DFT results

## MgCd₅P₂Cl₆ (#164)
HSE06 hybrid DFT results
computed band-gap energy: 3.2 eV

## amorphous Sb31As12Se52Te5
r2SCAN with HSE06's shift results
remark: a learned potential made the glass; this method failed a lab check: Tauc gap, between like materials
computed Tauc-plot optical bandgap: 1.325 eV

## Ba₆AlSnSb (#174)
PET-OMat-S (machine-learned potential) results
bulk modulus K: 21 GPa

## ZnMoN₂ (#186)
DFT-LDA results
computed band-gap energy: 0.0 eV

## Ir₃Pt (#166)
r2SCAN meta-GGA results
average Bader volume of Ir: 14.3 Å^3
average Bader volume of Pt: 14.9 Å^3

## Sc₃TiTa₃N₈ (#166)
r2SCAN meta-GGA results
unscreened plasma energy of the conduction electrons: 4.83 eV
minimum unscreened ħω_p over polarizations: 4.00 eV
lowest-energy plasmon: 2.12 eV
width of the transparency window above the plasmon: 0.00 eV
plasmonic quality factor −ε_1/ε_2 at 633 nm: 0.68
solar energy absorption of an opaque layer: 47 %

## orthorhombic zinc silicon nitride(0 1 0)
r2SCAN+rVV10 results
surface energy per unit area: 2.5 J/m^2

## RbK₂UCl₆ (#146)
r2SCAN+U results
occupied U 5f band center relative to the valence band maximum: -0.07 eV
number of electrons in occupied 3p states per Cl atom: 5.6
occupied Cl 3p band center relative to the valence band maximum: -3.94 eV

## Sc2AuGa2 (P4/mbm), (100) surface, ending in Sc over Ga
r2SCAN meta-GGA results
surface energy per unit area: 1.6 J/m^2

## Sr₂VF₆ (#14)
r2SCAN+U results
shortest V–F distance: 2.04 Å
shortest Sr–F distance: 2.44 Å

## RbAu₂PS₄ (#23)
r2SCAN+rVV10 results
V_zz at the Rb nucleus: 2.17 ×10²¹ V/m²
asymmetry parameter η of the Rb EFG tensor: 0.80
Rb NQCC (absolute value): 7.01 MHz
highest nuclear quadrupole resonance frequency of rubidium: 3.86 MHz
V_zz at the P nucleus: -0.67 ×10²¹ V/m²
asymmetry parameter η of the P EFG tensor: 0.02

## Si-Ca-O-N glass (cation ratio Si:Ca = 93:7, N/(N+O) = 0.18)
r2SCAN+rVV10 results
remark: a learned potential made the glass
minimum thermal conductivity κ_min at 300 K from the Cahill model: 1.2 W/(m K)
Cahill–Pohl κ_min in the high-temperature limit: 1.4 W/(m K)
longitudinal acoustic (LA) sound velocity v_LA: 6.64 km/s
S-wave velocity: 3.89 km/s

## BaMg₃Zn₂ (#191)
r2SCAN meta-GGA results
mass density: 3.75 g/cc
formation energy ΔE_cp relative to the most competing phases: 24 meV/atom
cohesive energy per atom: 1.82 eV/atom
density of states at the Fermi level: 0.61 per eV per atom

## YAu₄Sn (#191)
r2SCAN meta-GGA results
V_zz at the Y nucleus: -2.07 ×10²¹ V/m²
asymmetry parameter η of the Y EFG tensor: 0.00
V_zz at the Sn nucleus: -23.6 ×10²¹ V/m²
asymmetry parameter η of the Sn EFG tensor: 0.00

## Rb₄LaNp₃Se₈ (#166)
r2SCAN+rVV10 results
μ_Np: 3.76 μB

## TiTaNi (#70)
r2SCAN meta-GGA results
magnetization M: 0.1 Bohr magnetons per atom

## ZnIn₂GeN₄ (#121)
r2SCAN + spin-orbit coupling results
remark: The undoped crystal's own electrons and holes change the coefficient by 10 μV/K or more up to 10¹⁹ per cm³ at 900 K, and the second set's often at heavier doping and lower temperature too. Those values hang on the gap, and on giving electrons and holes the same relaxation time. r2SCAN usually makes a gap too narrow. HSE06 gives these bands a gap of 1.54 eV
a-axis Seebeck coefficient α_a (undoped, T = 600 K): -513 μV/K
a-axis Seebeck coefficient α_a (undoped, T = 900 K): -329 μV/K
thermoelectric power of the undoped crystal parallel to the c axis at 600 K: -458 μV/K
thermoelectric power of the undoped crystal parallel to the c axis at 900 K: -290 μV/K

## Cs₂SnIBrCl₂ (#107), 119Sn Mössbauer spectrum
r2SCAN+rVV10 results
Sn Mössbauer isomer shift with respect to CaSnO₃ or SnO₂: 4.17 mm/s
electric quadrupole splitting at the tin nucleus: 0.34 mm/s
V_zz at the Sn nucleus: -4.09 ×10²¹ V/m²
asymmetry parameter η of the Sn EFG tensor: 0.00

## Ag3PS4 (I-42m)
r2SCAN meta-GGA results
computed band-gap energy: 1.4 eV
measured: Ag3PS4 (Pmn21): band gap 2.43 eV (powder, diffuse reflectance)

## Y₃PdPt₂In₃ (#189)
r2SCAN meta-GGA results
mean atoms-in-molecules (AIM) charge on Y: 1.73 e
mean atoms-in-molecules (AIM) charge on Pd: -1.19 e
mean atoms-in-molecules (AIM) charge on Pt: -1.90 e
mean atoms-in-molecules (AIM) charge on In: -0.07 e

## Sc₃Pd₄Cu (#166)
r2SCAN meta-GGA results
small-sphere absorption in water over the 400–700 nm range: 24 μm²/μm³
small-sphere absorption in water over the 700–1350 nm range: 7.9 μm²/μm³

## Y₈Ge₃SeS₄ (#166)
r2SCAN meta-GGA results
Fermi-level DOS projected onto Y 4d orbitals (per eV per Y atom): 0.34
Fermi-level DOS projected onto Ge 4s orbitals (per eV per Ge atom): 0.001
Fermi-level DOS projected onto Ge 4p orbitals (per eV per Ge atom): 0.11
Fermi-level DOS projected onto Se 4p orbitals (per eV per Se atom): 0.048
Fermi-level DOS projected onto S 3p orbitals (per eV per S atom): 0.046

## MgGa₂F₆(1 1 -1) (#15), outermost layer a half-occupied layer of Ga₂F₂, subsurface Ga, from the bulk band edges
r2SCAN meta-GGA results
surface electron affinity (EA): 2.7 eV

## Sc8CoZn3 (P63mc)
r2SCAN meta-GGA results
imaginary dielectric function ε_2 (interband only) at 0.5 eV: 37
imaginary dielectric function ε_2 (interband only) at 0.75 eV: 30
imaginary dielectric function ε_2 (interband only) at 1 eV: 32
imaginary dielectric function ε_2 (interband only) at 1.25 eV: 27
imaginary dielectric function ε_2 (interband only) at 1.5 eV: 28
imaginary dielectric function ε_2 (interband only) at 2 eV: 17

## Ni₂CoGaO₆ (#146), +1% isotropic strain within the (0001) plane
r2SCAN meta-GGA results
magnetization M: 0.2 Bohr magnetons per atom

## C13H11N3O3S (C2)
r2SCAN+rVV10 results
energy separation between the two highest valence bands: 0.02 eV

## In₁₅RhO₂₄ (#5)
HSE06 hybrid DFT results
average volume per atom: 13 A^3/atom

## Nb₄Ir₃Rh (#47)
HSE06 hybrid DFT results
average volume per atom: 16 A^3/atom

## Sr₂HgO₂Br₂ (#12)
MACE-MPA-0 (machine-learned potential) results
lowest zone-center optical phonon frequency (negative if imaginary): 42.55 cm^-1

## Ca₃Ge₀.₇₆₂Pb₀.₂₃₈O (#221), random solid solution
HSE06 hybrid DFT results
computed E_g bowing factor: 0.01 eV

## K₃AgS₂ (#167)
r2SCAN+rVV10 results
V_zz at the S nucleus: 7.37 ×10²¹ V/m²
asymmetry parameter η of the S EFG tensor: 0.00
S NQCC (absolute value): 12.4 MHz
highest nuclear quadrupole resonance frequency of sulfur: 6.18 MHz

## V2Pd6Pt (C2/m)
r2SCAN meta-GGA results
remark: metallic, and in good metals electrons carry most of the heat
bulk modulus divided by modulus of rigidity: 2.37
longitudinal wave speed c_L: 4.97 km/s
shear sound velocity: 2.58 km/s
Debye velocity: 2.89 km/s
characteristic Debye temperature Θ: 352 K
minimum lattice thermal conductivity κ_min: 0.94 W/(m K)